Task: estimate the r2SCAN result for In2SiO5 (#58).
Answer: wavenumber ν̃ of the most intense IR line 867 cm^-1, maximum IR mode intensity 1036 km/mol, total infrared absorption intensity 5448 km/mol and ωLO,max 970 cm^-1

Q: What does r2SCAN give for RbLiRhF6 (P312) (remark: doubtful)?
A: The mh* (harmonic average over directions) is 7.444 m_0.

Task: estimate the HSE06 result for In3AgAs2Te2 (#115).
Answer: calculated electronic band gap 0.4 eV

Task: estimate the r2SCAN+rVV10 result for hexagonal NbN (10-10) on a cubic GaP (110) substrate (remark: this method failed a lab check: work of separation).
Answer: separation work 0.762 J m-2

Task: estimate the r2SCAN result for intermetallic Mg6Pd5Cu (#71).
Answer: mean Bader effective charge QB of Mg 1.58 e, mean Bader effective charge QB of Pd -1.68 e and mean Bader effective charge QB of Cu -1.09 e

Task: estimate the LAK result for a two-dimensional crystal of BiSnSbTe4 (#10) (1 layer thick).
Answer: mh* (harmonic average over directions) 0.157 m_0

Q: What does r2SCAN give for silver hafnium fluoride (Ag2HfF6) (#14)?
A: The C44 is 6.6 GPa, the C55 is 7.5 GPa, the C66 is 6.3 GPa, the C15 is 4.7 GPa, the C25 is 5.0 GPa and the C35 is 3.3 GPa.

Task: estimate the DD-r2SCANH with spin-orbit coupling result for barium lanthanum zinc oxide (BaLa2ZnO5) (#140).
Answer: calculated electronic band gap 5.5 eV
When BaLa2ZnO5 (I4/mcm) is measured, the optical gap is 4.7 eV (roughly, from a Tauc plot for an indirect gap, at an unstated temperature, by diffuse reflectance, on a powder).

Q: What does r2SCAN give for WCrIr6 (P4/mmm)?
A: The unscreened plasma frequency is 5.74 eV, the Fermi velocity vF (rms) is 5.79 ×10⁵ m/s, the bulk resistivity × electron mean free path is 9.31 ×10⁻¹⁶ Ω m², the minimum plasma frequency is 5.70 eV, the max. plasma freq. is 5.76 eV and the ρλ product along the best axis is 9.14 ×10⁻¹⁶ Ω m².

Q: What does r2SCAN give for nickel digermanide (NiGe2) (#64)?
A: The average volume per atom is 15 Å³ per atom.

Task: estimate the HSE06 result for IrFrTeO6 (#74).
Answer: calculated electronic band gap 1.3 eV

Q: What does r2SCAN+rVV10 give for Cs2IBr8 (#2)?
A: The D(EF) with spin-orbit interaction is 0.12 per eV per atom.